Calculated properties

r2SCAN run on SrAg7Zn5 (space group C2), neutral Ag vacancy (V_Ag) (next to 7 Ag, 1 Sr and 6 Zn), 26-atom cell, from the pure elements finished: defect formation energy = 0.85 eV
r2SCAN run on ScAl7N8 (space group Cm) finished: powder d = 2.90 pm/V, largest d with pump and harmonic polarised alike = 4.36 pm/V, Miller ratio = 0.067 pm/V
PBEsol run on SrSn2Se3 (space group P-3m1) finished: calculated band gap = 0.29 eV
r2SCAN + SOC run on Ge4Se3S (space group Pmn21) (remark: The undoped crystal's own electrons and holes change the coefficient by 10 μV/K or more up to 10¹⁸ per cm³ at 900 K, and the second set's often at heavier doping and lower temperature too. Those values hang on the gap, and on giving electrons and holes the same relaxation time. r2SCAN usually makes a gap too narrow. HSE06 gives these bands a gap of 1.11 eV) finished: undoped conductivity over relaxation time (a, 600 K) = 0.0024 ×10¹⁸ per Ω m s, undoped conductivity over relaxation time (a, 900 K) = 0.099 ×10¹⁸ per Ω m s, undoped conductivity over relaxation time (b, 600 K) = 0.0014 ×10¹⁸ per Ω m s, undoped conductivity over relaxation time (b, 900 K) = 0.055 ×10¹⁸ per Ω m s, undoped conductivity over relaxation time (c, 600 K) = 0.00090 ×10¹⁸ per Ω m s, undoped conductivity over relaxation time (c, 900 K) = 0.035 ×10¹⁸ per Ω m s
r2SCAN+SOC run on WNb (space group P21/m) finished: volume = 16.8 Å³ per atom
r2SCAN+rVV10 run on AgAsSe3 (space group Cmce) finished: volume = 26.3 Å³ per atom
r2SCAN + SOC run on scandium oxyorthosilicate (space group I41/amd), holes finished: highest power factor over relaxation time (300 K) = 27 ×10¹⁰ W/(m K² s), highest power factor over relaxation time (600 K) = 46 ×10¹⁰ W/(m K² s), highest power factor over relaxation time (900 K) = 52 ×10¹⁰ W/(m K² s)
HSE06 run on vacancy-ordered double perovskite cesium platinum iodide finished: calculated least direct gap = 1.18 eV [experimental value: band gap 1.3 eV (powder, experimental gap)]
r2SCAN run on ScHf3 (space group Imm2) finished: mean interband ε2 from 800 to 2500 nm = 33
PBE+D3 run on EuCdGeS4 (space group Ama2) finished: calculated least direct gap = 0.25 eV [experimental value: band gap 2.5 eV]
r2SCAN + SOC run on ZrCoNi4 (space group F-43m) finished: spin magnetisation = 0.41 T
r2SCAN run on BaAg2CuV2O8 (space group P-1) (remark: without LO-TO splitting) finished: top optical phonon = 915 cm⁻¹
r2SCAN+rVV10 run on Y5AlBi2 (space group Pnma) finished: electrons per atom (filled shells, Y 4d) = 2.0, band centre from the Fermi level (filled shells, Y 4d) = -1.68 eV, electrons per atom (filled shells, Al 3p) = 2.6, band centre from the Fermi level (filled shells, Al 3p) = -1.34 eV, electrons per atom (filled shells, Bi 6s) = 1.6, band centre from the Fermi level (filled shells, Bi 6s) = -11.34 eV
r2SCAN run on Er3CuGeS7 (space group P63) finished: electron Frohlich coupling = 1.24, electron polaron binding = 40 meV, electron polaron mass = 0.77 m_e, hole Frohlich coupling = 1.57, hole polaron binding = 51 meV, hole polaron mass = 1.3 m_e
r2SCAN+rVV10 run on Cs4Re6(CN)4S9 (space group P-1), (100) slab, terminated by 2 N, with 2 Cs beneath, from the bulk band edges finished: surface ionization energy = 4.49 eV
MACE-MPA-0 (machine-learned potential) run on Mn7S3Te4 (space group Imm2) (remark: not the ground state) finished: lowest optical phonon at the zone centre (negative if imaginary) = 29.00 cm⁻¹